Tl3SeO4F (I4/mcm), -1.2% uniaxial strain along [001]
functional: HSE06@PBE
computed smallest valence-to-conduction band gap at the same k-point: 4.147 eV

rutile GeO2, +1% uniaxial strain along [001]
functional: Hartree-Fock
computed smallest valence-to-conduction band gap at the same k-point: 13.41 eV
measured: unstrained GeO2 (rutile, P42/mnm): band gap 4.68 eV (10 K, optical absorption)

C12H8O2S (C2/c), at 1 GPa
functional: GAM
computed smallest valence-to-conduction band gap at the same k-point: 2.889 eV

open-framework Si (Si24) (Cmcm), +3.38% shear strain between [010] and [001]
functional: r2SCAN+rVV10
computed smallest valence-to-conduction band gap at the same k-point: 0.736 eV
measured: unstrained Si (Cmcm): smallest direct gap 1.51 eV (single crystal, optical absorption)

Y2SeO6 (I-42m), -1% biaxial strain in the (110) plane
functional: HSE06
computed smallest valence-to-conduction band gap at the same k-point: 5.661 eV

Ag2GaBiGeO6 (C2)
functional: HSE06
computed smallest valence-to-conduction band gap at the same k-point: 3.618 eV
50th-percentile optical transition energy: 7.719 eV

B1 CdS, -1% biaxial strain in the (110) plane
functional: HSE06
computed smallest valence-to-conduction band gap at the same k-point: 2.762 eV
elastic strain energy: 1.783 meV atom⁻¹
avg. in-plane stress (+ = tension): -1.422 GPa
measured: unstrained CdS (P63mc): band gap 2.4 eV (295 K)

La2ZnPdO6 (R-3)
functional: DD-r2SCANH
computed smallest valence-to-conduction band gap at the same k-point: 3.284 eV

GeSSe (Ima2)
functional: DSH+SOC
computed smallest valence-to-conduction band gap at the same k-point: 3.283 eV

chalcopyrite ZnGeAs2 (I-42d), at 2 GPa
functional: HSE06
computed smallest valence-to-conduction band gap at the same k-point: 1.184 eV
measured: ZnGeAs2 (chalcopyrite, I-42d) at ambient pressure: band gap 1.15 eV (at Γ)

SrMg2P2O8 (R3m)
functional: PBEsol+U
computed smallest valence-to-conduction band gap at the same k-point: 3.685 eV

Y2CF2 (P-3m1), (11-20) slab, 9.1 Å film
functional: PBEsol
computed smallest valence-to-conduction band gap at the same k-point: 0.942 eV